Simulation summary

Q: What does DFT-r2SCAN give for the La-Pd-Pt-Ga compound La₂PdPt₃Ga₂ (#156)?
A: The ΔH_f is -1.03 eV atom⁻¹.

Q: What does r2SCAN+U give for Tl₂Ba₂CuO₆ (Tl2201) (#139)?
A: The principal EFG component V_zz at the Tl site is -73.9 ×10²¹ V/m², the Tl-site field-gradient asymmetry parameter is 0.00, the principal EFG component V_zz at the Ba site is -1.32 ×10²¹ V/m², the Ba-site field-gradient asymmetry parameter is 0.00, the magnitude of the Ba quadrupole coupling constant is 7.55 MHz and the highest nuclear quadrupole resonance frequency of barium is 3.77 MHz.

Q: What does r2SCAN+rVV10 give for KAcS2 (R-3m)?
A: The Ac–S nearest-neighbor distance is 3.00 Å and the K–S nearest-neighbor distance is 3.27 Å.

Q: What does DFT-HSE06 give for interstitial Br (Brᵢ) in amorphous Al₂O₃ (mean across sites) (remark: this method missed its lab check; a learned potential made the glass; often inside a band)?
A: The E_t − E_V, vertical transition 0 → +1 is -0.35 eV and the vertical charge transition level below the CBM, charge 0 to +1 is 5.80 eV.

Task: estimate the DFT-r2SCAN result for the (01-12) surface of Li3Sc5Te8 (R-3m).
Answer: surface energy 0.36 J/m2

Q: What does r2SCAN+rVV10 give for Rb₂U₂S₅ (rubidium uranium sulfide) (#64)?
A: The energy separation to the next valence band of the same spin is 0.06 eV.

Task: estimate the DFT-r2SCAN result for B7NSb6 (R3).
Answer: reciprocal of the direction-averaged inverse hole effective mass 0.850 m0

Q: What does DFT-r2SCAN give for In₆S₇ (hexaindium heptasulfide) (#11)?
A: The calculated lowest direct bandgap is 0.46 eV.
Experiment gives In6S7 (P21/m) a band gap of 0.93 eV (optical band-edge spectroscopy).

Task: estimate the a learned potential, on a structure that the potential relaxed and DFT didn't result for LiAlB₄C₄ (#186).
Answer: volume after relaxation with a machine-learning interatomic potential instead of DFT 9.18 Å3/atom, formation energy from a machine-learning potential on its own relaxed structure without DFT relaxation -0.192 eV atom⁻¹ and MLP-predicted formation energy with respect to competing phases for a structure relaxed by the MLP only, without DFT 53 meV atom⁻¹

Task: estimate the r2SCAN+rVV10 result for C₁₀H₁₁NO₂S (#2).
Answer: hole effective mass m_h* at 20° from the b* axis 2.6 m0 and m*_h (11° off [11̄1]) 5.8 m0

Q: What does DFT-r2SCAN give for ordered Mg₀.₅Cd₀.₅S (#8)?
A: The electron Fröhlich parameter α_e is 0.794, the electron polaron binding energy E_p is 33 meV, the electron-polaron mass m_pol is 0.27 m0, the Frohlich coupling strength for holes is 1.68, the stabilisation energy of the hole polaron is 71 meV and the hole effective mass including the polaron correction is 1.3 m0.

Q: What does a dielectric-dependent hybrid + spin-orbit coupling give for AgNbO3/BiAl0.25Sc0.75O3 on LaAl0.75Sc0.25O3(001)?
A: The valence-band edge of AgNbO₃ above that of BiAl₀.₂₅Sc₀.₇₅O₃ is 0.0271 eV, the calculated energy gap of AgNbO₃ is 2.03 eV and the calculated energy gap of BiAl₀.₂₅Sc₀.₇₅O₃ is 3.45 eV.

Q: What does DFT-r2SCAN give for the Y-Cu compound Y₅Cu (#12)?
A: The total magnetic moment per atom is 0.00 Bohr magnetons per atom.

Q: What does DFT (LDA) give for zinc-blende beryllium telluride (remark: doubtful: it includes the strain energy of another functional's geometry)?
A: The energy difference ΔE with respect to the wurtzite phase is -4.58 meV atom⁻¹.

Q: What does DFT-r2SCAN give for the Ba-Sr-Ca compound BaSr₆Ca₅ (#12)?
A: The cohesive energy (E_coh) is 1.91 eV atom⁻¹ and the crystallographic density D_x is 2.31 g/cc.

Task: estimate the r2SCAN+rVV10 result for amorphous Ta₂₆.₃Al₃.₂O₇₀.₅ (remark: a learned potential made the glass).
Answer: dens. 7.103 g/cc, modulus of elasticity in tension 95.475 GPa, cation coordination number (mean) 5.483, average nearest-neighbor bond length 1.943 Å and formation energy E_f -3.035 eV atom⁻¹

Task: estimate the DFT-r2SCAN result for the La-Mg-Sn compound LaMg₆Sn₂ (#123).
Answer: shear elastic modulus 24.6 GPa, modulus of elasticity in tension 63.0 GPa, transverse contraction ratio 0.28, crystallographic density D_x 3.87 g/cc, B 47.7 GPa and universal anisotropy index (5G_V/G_R + K_V/K_R − 6) 0.14

Q: What does HSEsol give for CoB₂ (cobalt diboride) (#194) (in the unit cell of RuB₂) (remark: without LO-TO splitting)?
A: The highest optical phonon frequency at Γ is 588 cm^-1.

Q: What does GW (G0W0@r2SCAN) give for MgZnSi2P4 (I-4)?
A: The calculated lowest direct bandgap is 2.22 eV, the spectral weight of the quasiparticle peak at the VBM is 0.77, the Z factor at the conduction band edge is 0.80, the calculated fundamental gap including spin–orbit effects is 2.22 eV and the calculated direct gap E_g,dir with spin-orbit coupling included is 2.22 eV.

Q: What does DFT-r2SCAN give for NaMg₄V₃O₁₂ (sodium magnesium vanadium oxide) (#122)?
A: The average Bader volume per Na atom is 7.8 Å3, the average Bader volume per Mg atom is 4.7 Å3, the average Bader volume per V atom is 7.3 Å3 and the average Bader volume per O atom is 14.8 Å3.

Task: estimate the DFT-HSE06 result for the Cu-In compound Cu₂In (#227).
Answer: cell volume per atom 15.1 Å3/atom

Task: estimate the DFT-r2SCAN result for FeSb₂ (iron diantimonide) (#140).
Answer: wavelength of the reflectance dip 480 nm and reflectivity at the dip wavelength 60 %

Task: estimate the r2SCAN+rVV10 result for C₂₀H₂₂N₂O₁₀S₂Zn (#12).
Answer: pressure coefficient of the band gap dE_g/dP -47.5 meV/GPa, calculated band gap volume deformation potential 0.78 eV, calculated direct-gap volume deformation potential a_V 0.54 eV and B 16.4 GPa

Q: What does r2SCAN+rVV10 give for cubic CaF₂(111)/monoclinic LuNbO₄(010)?
A: The work of separation (WoS) is 1.08 J/m2, the minimum atom–atom distance between film and substrate is 2.19 Å and the interface dipole barrier is -0.945 eV.

Task: estimate the DFT-r2SCAN result for PrGaO3 (Pnma).
Answer: frequency of the highest phonon mode 701 cm^-1, average phonon wavenumber 325 cm^-1, Debye temperature from the first moment of the phonon density of states 624 K, largest phonon DOS gap 19 cm^-1, E_ZPE 60.5 meV atom⁻¹ and mass-specific isochoric heat capacity at 298 K 0.385 J/(g K)

Q: What does DFT-r2SCAN give for shandite Co₃InSnS₂ (at 600 kelvin)?
A: The phonon thermal conductivity in the a direction inside one 100 nm grain is 2.6 W/(m·K), the intragranular κ_lat along the b axis (grain size 100 nm) is 2.6 W/(m·K) and the lattice contribution to the thermal conductivity along c within one grain of size 100 nm is 1.4 W/(m·K).

Q: What does DFT-r2SCAN give for the Ba-Pd compound Ba₂Pd₇ (#166)?
A: The ΔH_f is -0.46 eV atom⁻¹.

Q: What does DFT-r2SCAN give for ordered SrNi₂Mg₁.₅Zn₁.₅ (#191)?
A: The cell volume per atom is 18.5 Å3/atom.

Task: estimate the DFT-r2SCAN result for cubic NaWO₃.
Answer: total magnetic moment per atom 0.00 Bohr magnetons per atom

Task: estimate the DFT-r2SCAN result for Ti₂FeRh₅B₂ (titanium iron rhodium boride) (#127).
Answer: principal EFG component V_zz at the B site -0.38 ×10²¹ V/m², B-site field-gradient asymmetry parameter 0.63, magnitude of the B quadrupole coupling constant 0.371 MHz and highest nuclear quadrupole resonance frequency of boron 0.198 MHz

Q: What does r2SCAN+rVV10 give for CsPb₃Cl₇ (cesium lead chloride) (#12)?
A: The m_e* (4° from [101]) is 0.31 m0, the m_e* along b is 0.48 m0 and the m_e* (17° from [101̄]) is 4.4 m0.

Task: estimate the DFT-r2SCAN result for V₄Cr₂Si₃C₃ (#15).
Answer: electronic density of states at the Fermi level N(E_F) 0.54 per eV per atom